{"formula": "ScCuAu4Zn2", "sg": "R-3m", "xc": "r²SCAN", "atomic volume [Å3/atom]": 16.2}
{"formula": "La5PtGe2", "sg": "Pbam", "xc": "r²SCAN", "atomic volume [Å3/atom]": 29.8}
{"formula": "Rh10BP4", "sg": "R-3m", "xc": "r²SCAN", "atomic volume [Å3/atom]": 13.5}
{"formula": "Sc2ZrZn5", "sg": "I4/mmm", "xc": "r²SCAN", "atomic volume [Å3/atom]": 17.1}
{"formula": "Y4Ga2O9", "sg": "P21/c", "xc": "r²SCAN", "atomic volume [Å3/atom]": 13.9}
{"formula": "CsCe2(PO4)3", "sg": "R-3c", "xc": "r²SCAN", "atomic volume [Å3/atom]": 17.1}
{"formula": "Na2AgScI6", "sg": "R3", "xc": "r2SCAN+rVV10", "atomic volume [Å3/atom]": 36.0}
{"formula": "Mn6GaGe", "sg": "P4/mmm", "case": "-2% (100) biaxial strain", "xc": "PET-OMat-S (machine-learned potential)", "atomic volume [Å3/atom]": 12.0}
{"formula": "Ba3B2", "sg": "C2/m", "xc": "r²SCAN", "atomic volume [Å3/atom]": 39.4}
{"formula": "Sc6Zn2Ga", "sg": "Immm", "xc": "r²SCAN", "atomic volume [Å3/atom]": 21.1}
{"formula": "Nd4InSbS9", "sg": "P4_32_12", "xc": "r2SCAN+D3", "atomic volume [Å3/atom]": 23.9, "experiment": "volume = 23.53 Å³/atom (293 K, diffraction)"}
{"formula": "Ca2CoPO6", "sg": "Fm-3m", "xc": "GGA-PBEsol", "atomic volume [Å3/atom]": 9.8}
{"formula": "Ir2VO7", "sg": "P2_1/c", "xc": "r2SCAN+rVV10", "atomic volume [Å3/atom]": 10.4}
{"formula": "Ca2ZnSe3", "sg": "Cc", "xc": "r2SCAN+rVV10", "atomic volume [Å3/atom]": 25.7}
{"formula": "CeCo2As2", "sg": "I4/mmm", "xc": "r²SCAN", "atomic volume [Å3/atom]": 16.6}
{"formula": "CuZn2AlSe4", "sg": "I-4", "xc": "r2SCAN+rVV10", "atomic volume [Å3/atom]": 21.9}
{"formula": "InGa4P2Bi3", "sg": "R3m", "xc": "PET-MAD-S 1.6 (machine-learned potential)", "atomic volume [Å3/atom]": 28.3}
{"formula": "BiCuF5", "sg": "C2/c", "xc": "r2SCAN+U", "atomic volume [Å3/atom]": 15.4}
{"formula": "CsNa2YCl6", "sg": "R3", "xc": "HISS", "atomic volume [Å3/atom]": 30.1}
{"formula": "BaLa2Ag", "sg": "P4mm", "xc": "HSE", "atomic volume [Å3/atom]": 38.0}
{"formula": "AsS", "sg": "C2/c", "case": "under 4.5 GPa pressure", "xc": "rev-vdW-DF2", "atomic volume [Å3/atom]": 20.7, "experiment": "AsS (P21/c) at ambient pressure: volume = 24.96 Å³/atom (293 K, diffraction)"}
{"formula": "NbAg", "sg": "P4/nmm", "xc": "MS-B86bl", "atomic volume [Å3/atom]": 17.7}
{"formula": "ordered PbSe0.25Te0.75", "sg": "Cmmm", "xc": "r²SCAN", "atomic volume [Å3/atom]": 33.5}
{"formula": "ScTaO2", "sg": "R3m", "xc": "OFR2", "atomic volume [Å3/atom]": 11.2}
{"formula": "RaZrSe3", "sg": "P6_3cm", "xc": "r2SCAN+rVV10", "atomic volume [Å3/atom]": 29.5}
{"formula": "ZnAl2C", "sg": "R-3m", "xc": "MACE-MPA-0 (machine-learned potential)", "atomic volume [Å3/atom]": 14.8}
{"formula": "Ge3Cl8", "sg": "F-43c", "case": "under 6 GPa pressure", "xc": "HSE06+D3(BJ)", "atomic volume [Å3/atom]": 22.8}
{"formula": "SrPt2Zn4", "sg": "P4_2/mnm", "xc": "r²SCAN", "atomic volume [Å3/atom]": 17.7}
{"formula": "ZnInHfN3", "sg": "Cmc2_1", "xc": "r²SCAN", "atomic volume [Å3/atom]": 13.2}
{"formula": "ordered Cd0.2Hg0.8Te", "sg": "R3m", "xc": "PET-MAD-S 1.6 (machine-learned potential)", "atomic volume [Å3/atom]": 35.5}
{"formula": "Tl3In2Br6", "sg": "C2/m", "xc": "r2SCAN+rVV10", "atomic volume [Å3/atom]": 32.5}
{"formula": "sillenite Bi12SiO20", "xc": "r²SCAN", "atomic volume [Å3/atom]": 15.8, "experiment": "volume = 15.63 Å³/atom (diffraction)"}